Simulation summary

compound & space group & system & theory & result & lab value \\
\hline
HgF & I4/mmm & - & vdW-DF-cx & volume per atom 18.6 A^3/atom & volume 18.25 Å³/atom (diffraction) \\
51R-silicon carbide & - & - & r2SCAN & frequency of the strongest IR mode 800 1/cm; band strength A of the most intense IR absorption 1674 km/mol; sum of infrared (IR) band intensities 2586 km/mol; maximum polar-mode LO frequency ω_LO 978 1/cm & SiC (3C, F-43m): zone-centre LO phonon 972.7 cm⁻¹ (Raman scattering) \\
1T-tantalum diselenide & P-3m1 & - & r2SCAN+rVV10 & lowest ω_opt(Γ) (< 0 if imaginary) 153.4 1/cm & - \\
orthorhombic silicon diselenide(1 1 0) slab & - & Se termination above Se and 2 Si, from the bulk band edges & r2SCAN+rVV10 & surface electron affinity (EA) 3.83 eV & - \\